Simulation summary

rhombohedral CrAs2Se6 (space group R3), +0.8% (0001) biaxial strain by r2SCAN+rVV10 => computed Eg 0.0 eV
orthorhombic Ag2SF (space group Imma) by r2SCAN => principal component of the electric field gradient at the sulfur site 3.57 ×10²¹ V/m², asymmetry parameter η of the S EFG tensor 0.80, abs(CQ) for S 6.00 MHz, highest-frequency S NQR line 3.30 MHz, principal component of the electric field gradient at the fluorine site 5.69 ×10²¹ V/m², asymmetry parameter η of the F EFG tensor 0.09
monoclinic La2Cr2C2N (space group C2/m) by r2SCAN => free-carrier plasma frequency 2.51 eV, rms electron group velocity at EF 2.57 ×10⁵ m/s, ρλ 21.7 ×10⁻¹⁶ Ω m², ωp,min 1.59 eV, maximum plasma frequency 3.53 eV, resistivity × MFP along the best axis 11.6 ×10⁻¹⁶ Ω m²
tetragonal spinel FeCr2O4 by r2SCAN+U => computed minimum direct band gap 1.98 eV; vs experiment: FeCr2O4 (Fddd): band gap = 2.5 eV (single crystal, 10 K, optical conductivity onset from reflectivity)
tetragonal ordered AlAs0.75Sb0.25 (space group I-42m) by WC => E − E(P-4m2 ordering) -1.748 meV atom⁻¹
TiNb2O7 (space group Cm) by r2SCAN => ρ 4.28 g/cm3; vs experiment: TiNb2O7 (monoclinic, C2/m): density = 4.34 g/cm³
Sc5Si2Bi (space group Fmmm), neutral Sc-on-Bi antisite, 32-atom cell, from the pure elements by PET-MAD-S 1.6 (machine-learned potential) => ΔEf 3.4 eV
Zr5Si3 on SiGe(001) by r2SCAN => interfacial energy σ 0.83 J m⁻²
tetragonal NbMnRh2 (space group P4/mmm) by r2SCAN => ΔHf -0.5 eV atom⁻¹
orthorhombic ordered SrGa0.25Al0.75 (space group Pmm2) by r2SCAN => single-crystal elastic constant C44 20.2 GPa, single-crystal elastic constant C55 13.0 GPa, single-crystal elastic constant C66 25.9 GPa
LiBa2B5O10 (space group P21/m), electrons by HSE06 + SOC => thermoelectric power (TEP) at 900 K with doping of 1e+18 per cubic centimetre -626 μV K⁻¹, thermoelectric power (TEP) at 900 K with doping of 1e+19 per cubic centimetre -428 μV K⁻¹, thermoelectric power (TEP) at 900 K with doping of 1e+20 per cubic centimetre -240 μV K⁻¹, thermoelectric power (TEP) at 900 K with doping of 1e+21 per cubic centimetre -97 μV K⁻¹
orthorhombic KLa2CuSe4 (space group Cmcm), (1 3 0) surface plane by r2SCAN+rVV10 => surface formation energy 0.5 J m⁻²